Q: What does LDA give for Ga$_3$Fe$_2$ in P-3m1, No. 164?
A: The second-order elastic constant C$_{13}$ is 47.85 GPa, the second-order elastic constant C$_{33}$ is 328.8 GPa, the second-order elastic constant C$_{44}$ is 56.69 GPa, the largest atomic spin magnetic moment is 1.689 μB, the magnetocrystalline anisotropy energy E$_{MCA}$ (positive favors an easy axis) is 0.052 meV per atom and the E$_{MCA}$/V (easy axis positive) is 0.620 MJ/m³.

Q: What does r²SCAN give for pyrite-type rhodium diselenide?
A: The NN Rh–Se separation is 2.51 Å.

Q: What does r²SCAN+rVV10 give for Cmc21 Bi2SiO5(100) on I4/mmm K2HgO2(001)?
A: The ideal work of separation (W$_{sep}$) is 0.46 J/m2 and the shortest distance across the interface is 2.64 Å.

Q: What does r²SCAN give for Yb3AuIn3Ge2 in P-62m?
A: The unscreened free-carrier plasma energy ħω_p is 2.17 eV, the minimum principal-axis bare plasma energy ħω_p,min is 2.02 eV, the ħω of the lowest plasmon is 12.99 eV, the solar absorptance α$_s$ (opaque) is 44 %, the visible light transmittance of a 10 nm film is 17 % and the spectral extent of optical hyperbolicity is 0.00 eV.

Task: estimate the r²SCAN with HSE06 band edges result for a Cu substitutional on Mg (Cu$_\text{Mg}$) in Mg$_3$Cs$_4$H$_{10}$ in Cmce, No. 64 (4a site at (0, 0, 0)) (remark: further charges may be stable).
Answer: triple donor level (3+/2+) above E$_v$ 0.54 eV, triple donor level (3+/2+) below E$_c$ 3.73 eV, double donor level (2+/+) above E$_v$ 0.64 eV, double donor level (2+/+) below E$_c$ 3.63 eV, transition level (+/−) above E$_v$ 2.61 eV and transition level (+/−) below E$_c$ 1.66 eV

Task: estimate the r²SCAN+U shifted to the HSE06 gap result for Cu$_2$NiV$_3$P$_6$O$_{24}$ in P1, No. 1.
Answer: calculated E$_{onset}$ − E$_g$ 0.09 eV, absorption threshold for vertical transitions at α = 10 μm⁻¹ 3.68 eV, absorption coefficient at 589 nm from direct transitions 0.00 per μm and limiting efficiency of a 0.5-micrometre-thick solar cell based on the direct absorption spectrum 12.4 %

Task: estimate the r²SCAN result for Mg4Cd4S7Se in P3m1.
Answer: m$_e$* 0.22 m_0

Task: estimate the r²SCAN result for Ga$_3$Rh$_2$Ti$_3$ in P-62m, No. 189.
Answer: unscreened free-carrier plasma energy ħω_p 2.71 eV, minimum principal-axis bare plasma energy ħω_p,min 2.15 eV, ħω of the lowest plasmon 14.21 eV, plasmonic quality factor −ε$_1$/ε$_2$ at 633 nm 0.17, solar absorptance α$_s$ (opaque) 39 % and visible light transmittance of a 10 nm film 21 %

Task: estimate the HSE06 result for lithium orthoantimonate (Li$_3$SbO$_4$) in P2/c, No. 13.
Answer: calculated band gap 5.17 eV

Task: estimate the r²SCAN result for Ni$_{12}$La$_2$P$_5$ in P2$_1$/m, No. 11.
Answer: ρ × λ (worst axis) 41.0 ×10⁻¹⁶ Ω m²

Q: What does r²SCAN + SOC give for ReP$_3$ in Pnma, No. 62 (remark: The undoped crystal's own electrons and holes change the coefficient by 10 μV/K or more up to 10¹⁸ per cm³ at 300 K, up to 10²⁰ at 600 K and up to 10²⁰ at 900 K, and the second set's often at heavier doping and lower temperature too. Those values, of which some even have their sign reversed, hang on the gap, and on giving electrons and holes the same relaxation time. r2SCAN usually makes a gap too narrow)?
A: The Seebeck coefficient along c at zero doping and T = 300 K is 25 uV/K, the Seebeck coefficient along c at zero doping and T = 600 K is 13 uV/K and the Seebeck coefficient along c at zero doping and T = 900 K is 9 uV/K.

Task: estimate the PET-OMAD-S (machine-learned potential) result for CuSrBaP$_2$ in Cmc2$_1$, No. 36 (under biaxial strain of +1% in the (001) plane).
Answer: volume 26.2 Å^3/atom

Task: estimate the vdW-DF-cx result for ZnSi in Pnma.
Answer: density of states within about 0.4 eV of the Fermi energy 0.283 states/eV per atom

Q: What does r²SCAN+D3(BJ) give for 2H-WS2 in P63/mmc?
A: The unit-cell edge length a is 3.169 Å and the lattice parameter c is 12.39 Å.
When it is measured, a = 3.18 Å (tungstenite).

Q: What does r²SCAN give for tetragonal scheelite bismuth vanadate?
A: The ρ is 7.06 g/cm³, the signed distance to the hull of all other phases (positive above) is -62 meV per atom and the E$_{coh}$ per atom is 5.17 eV/atom.
In the lab, BiVO4 (pucherite, Pbcn) shows a density of 6.57 g/cm³.

Q: What does r²SCAN give for monoclinic lanthanum phosphate?
A: The lattice thermal conductivity along the a axis at 300 K from the Boltzmann transport equation with r2SCAN is 4.23 W/mK, the κ$_L$ along b at 300 K (r2SCAN, phonon BTE) is 3.16 W/mK, the lattice thermal conductivity along the c axis at 300 K (BTE, r2SCAN) is 3.71 W/mK, the phonon mean free path at which the normalized cumulative κ$_L$ reaches 0.5 (BTE with r2SCAN, T = 300 K) is 19.9 nm, the κ$_L$ (avg., isotopically pure, 300 K, r2SCAN-BTE) is 3.43 W/mK and the four-phonon contribution to the total scattering rate of heat-carrying phonons at 300 K (BTE, r2SCAN) is 7.8 %.
In the lab, it shows a thermal conductivity of 3.61 W/(m K) (polycrystal, 298 K, from thermal diffusivity).